Task: estimate the DFT-HSE06 result for trigonal YScCu2Ga2 (P-3m1, no. 164).
Answer: volume 18.1 Å³/atom

Q: What does rSCAN give for cubic Zr6PdSb (Pm-3, no. 200)?
A: The volume is 21.1 Å³/atom.

Q: What does DFT (LDA) give for ZnGaAlS4 (I-4) (at 2 GPa)?
A: The volume is 19.1 Å³/atom.

Task: estimate the r²SCAN+rVV10 result for orthorhombic Tl2CuHgBr5 (Cmc2_1, no. 36).
Answer: volume 29.2 Å³/atom

Q: What does DFT-r2SCAN give for orthorhombic YSc2CuAl3Ge2 (Amm2, no. 38)?
A: The volume is 18.0 Å³/atom.

Task: estimate the DFT (LDA) result for wurtzite ZnTe (P63mc).
Answer: volume 27.9 Å³/atom
In experiments on it, the volume is 27.59 Å³/atom (diffraction).

Task: estimate the r²SCAN+rVV10 result for monoclinic Cs3AlAs2 (P2_1/c, no. 14).
Answer: volume 39.6 Å³/atom
In the lab, it shows a volume of 40.42 Å³/atom (diffraction).

Q: What does DFT-PBEsol give for Rb3LuBrCl5 (P1)?
A: The volume is 34.3 Å³/atom.

Q: What does DFT-r2SCAN give for hexagonal Hf5Ti4 (P6_3/mcm, no. 193)?
A: The volume is 20.0 Å³/atom.

Q: What does DFT-r2SCAN give for Y2Fe2C (R-3m)?
A: The volume is 17.6 Å³/atom.

Task: estimate the DFT-r2SCAN result for cubic MgScIrRh (F-43m, no. 216).
Answer: volume 15.6 Å³/atom

Task: estimate the LAK result for rhombohedral CsGeCl3.
Answer: volume 32.7 Å³/atom